Calculated properties

| crystal | symmetry | case | theory | remark | result | observed |
|---|---|---|---|---|---|---|
| Co4Pd3Mn2 | C2/m | - | DFT (PBEsol) | - | lowest optical phonon at the zone centre (negative if imaginary) 122.1 cm⁻¹ | - |
| amorphous In51Zn22Sn18Hf9 oxide | - | - | r²SCAN+rVV10 | a learned potential made the glass | density 6.90 g/cm³ | - |
| V2O3 | C2/c | - | r²SCAN+U+rVV10 | - | shear modulus 97 GPa; Young's modulus 255 GPa | V2O3 (α-Al2O3 type (trigonal), R-3c): shear modulus 81.2 GPa (single crystal, 298 K, Hill average, ultrasonic pulse) |
| BiMnInO6 | P-31c | - | r²SCAN+U | - | electron density of states mass 0.38 m_e; effective density of conduction states at 300 K 5.9e+18 per cm³; distance to the next conduction band of its spin 0.63 eV; hole mass 7.2 m_e; hole density of states mass 8.7 m_e; effective density of valence states at 300 K 6.5e+20 per cm³ | - |
| FeNiPt2 | I4/mmm | - | r2SCAN meta-GGA | - | unscreened plasma energy of free electrons 6.11 eV; least unscreened plasma energy over polarisations 6.05 eV; lowest plasmon 23.04 eV; plasmonic quality −ε1/ε2 at 633 nm 0.09; sunlight absorbed by an opaque piece 34 %; daylight through a 10 nm film 13 % | - |
| Ac2Al3Si | Pmm2 | - | r2SCAN meta-GGA | - | absorption of a small sphere in water (400 to 700 nm) 14 μm²/μm³; absorption of a small sphere in water (700 to 1350 nm) 4.0 μm²/μm³ | - |
| Cu2Ge2Te3 | C222_1 | - | r²SCAN+rVV10 | - | density 5.99 g/cm³; energy above competing phases 42 meV/atom; cohesive energy 3.47 eV/atom; states at Fermi level 0.23 per eV per atom | - |
| LiNbO3-type MgTiO3 | R3c | Cr substituting for Ti, 1 in 8 | r2SCAN meta-GGA | - | lattice constant a 5.060 Å; lattice constant c 13.69 Å; mean distance from the doped site to its 3 nearest neighbours 1.832 Å; change in volume per atom -0.711 % | - |
| LiBa2Pd4Bi3 | P-4m2 | - | r²SCAN+rVV10 | - | mean Bader basin volume (Li) 4.1 Å³; mean Bader basin volume (Ba) 27.2 Å³; mean Bader basin volume (Pd) 25.9 Å³; mean Bader basin volume (Bi) 28.9 Å³ | - |
| BaMoAgP3 | Pc | - | r2SCAN meta-GGA | - | net magnetic moment 0.0 μB/atom | - |
| Ba2AgRuO6 | Pmmn | - | r2SCAN meta-GGA | - | states at the Fermi level 0.31 per eV per atom | - |
| AgCrTe2 | R3m | - | r²SCAN+rVV10 shifted to the HSE06 gap | - | calculated onset above band gap 0.69 eV; onset of direct absorption at 10 per μm 1.34 eV; direct absorption at 589 nm 34 per μm; efficiency of an ideal solar cell 0.5 μm thick by direct absorption 7.9 % | - |
| trigonal CaZn2As2(10-11) with a hexagonal Ti(10-10) overlayer | - | - | r²SCAN+rVV10 with HSE06 band edges | this method failed a lab check: a barrier's change between two metals on one substrate | electron barrier 0.73 eV; hole barrier 0.48 eV | - |
| Cr5Ge3 | I4/mcm | - | r2SCAN meta-GGA | - | volume 15 Å³/atom | - |
| Sb2TeSe2 | R3m | neutral Se vacancy, site 3a at 0 0 0.6, Se-rich | r²SCAN+rVV10 | - | formation energy 1.7 eV | - |
| FrK2Sb | Fm-3m | - | r²SCAN + spin-orbit coupling | - | r2SCAN gap with the coupling 1.23 eV | - |
| non-crystalline silicon lanthanum oxynitride (Si0.76La0.24O1.414N0.31) | - | - | r²SCAN+rVV10 | a learned potential made the glass | harmonic heat capacity (100 K) 0.204 J/(g K); harmonic heat capacity (150 K) 0.310 J/(g K); harmonic heat capacity (200 K) 0.397 J/(g K); harmonic heat capacity (250 K) 0.469 J/(g K); harmonic heat capacity (300 K) 0.528 J/(g K); harmonic heat capacity (400 K) 0.617 J/(g K) | - |
| C11H11N5O7 | P-1 | - | r²SCAN+rVV10 | - | electrons per atom (filled shells, N 2p) 2.3; band centre from the valence band top (filled shells, N 2p) -7.09 eV | - |
| potassium cyanide (KCN) | R3m | at 20 GPa | MACE-MPA-0+D3(BJ) (machine-learned potential) | - | volume 14 Å³/atom | - |
| ZrSiAs | Pnma | - | r2SCAN meta-GGA | elastically unstable | elastic constant (C11) 221 GPa; elastic constant (C12) 61.8 GPa; elastic constant (C13) 67.2 GPa; elastic constant (C22) 233 GPa; elastic constant (C23) 71.4 GPa; elastic constant (C33) 257 GPa | - |
| LaNi | Cmcm | -2% (001) biaxial strain | DFT (PBEsol) | - | calculated band gap 0.0 eV | unstrained LaNi (Cmcm): band gap 0 eV (a metal, no gap) |
| praseodymium tribromide (PrBr3) | P6_3/m | - | r²SCAN+rVV10 | 4f levels left out | gap slope with pressure 28.3 meV/GPa; calculated gap slope with log volume -0.95 eV; calculated least direct gap slope with log volume -0.95 eV; hydrostatic bulk modulus 33.7 GPa | - |
| Zr5Ga3 | P6_3/mcm | - | r2SCAN meta-GGA | - | volume 20 Å³/atom | - |
| CsCdNpS3 | Cmcm | - | r²SCAN+rVV10 | - | electron density of states mass 0.85 m_e; effective density of conduction states at 300 K 2e+19 per cm³; distance to the next conduction band of its spin 0.02 eV; hole mass 1.6 m_e; hole density of states mass 6.0 m_e; effective density of valence states at 300 K 3.7e+20 per cm³ | - |
| HoCo2Ge2 | I4/mmm | - | r2SCAN meta-GGA | - | mean Bader charge (Ho) 1.65 e; mean Bader charge (Co) -0.29 e; mean Bader charge (Ge) -0.54 e | - |
| ferroelastic tripotassium sodium diselenate | - | - | r2SCAN meta-GGA | - | mean electron effective mass 0.58 m_e | - |
| Ti11Rh4Pd9 | Cmmm | - | r2SCAN meta-GGA | - | mean Bader basin volume (Ti) 10.2 Å³; mean Bader basin volume (Rh) 18.9 Å³; mean Bader basin volume (Pd) 20.2 Å³ | - |
| CrMnFeGa | I-4m2 | - | r²SCAN + spin-orbit coupling | - | orbital moments (spins along c, Fe) 0.046 μB; orbital moments (spins along a, Fe) 0.046 μB | - |
| ZnTi2Se4 | Fd-3m | - | HSE06 hybrid DFT | - | sizes of the largest moments within atomic spheres (Ti) 0.86 μB | - |
| barium magnesium tetrafluoride (BaMgF4) | Cmcm | - | HSE06 hybrid DFT | - | calculated band gap 9.5 eV | BaMgF4 (Cmc21): optical gap 9.5 eV (absorption onset from transmission and excitation spectra) |
| Au8AlSn2 | C2/m | - | r2SCAN meta-GGA | - | states at Fermi level with spin-orbit coupling 0.36 per eV per atom | - |
| AgAlGeTe4 | I-4 | holes | r²SCAN + spin-orbit coupling | The undoped crystal's own electrons and holes change the coefficient by 10 μV/K or more up to 10¹⁸ per cm³ at 600 K and up to 10¹⁹ at 900 K, and the second set's often at heavier doping and lower temperature too. Those values hang on the gap, and on giving electrons and holes the same relaxation time. r2SCAN usually makes a gap too narrow. HSE06 gives these bands a gap of 0.88 eV | highest power factor over relaxation time (300 K) 8.2 ×10¹⁰ W/(m K² s); highest power factor over relaxation time (600 K) 24 ×10¹⁰ W/(m K² s); highest power factor over relaxation time (900 K) 37 ×10¹⁰ W/(m K² s) | - |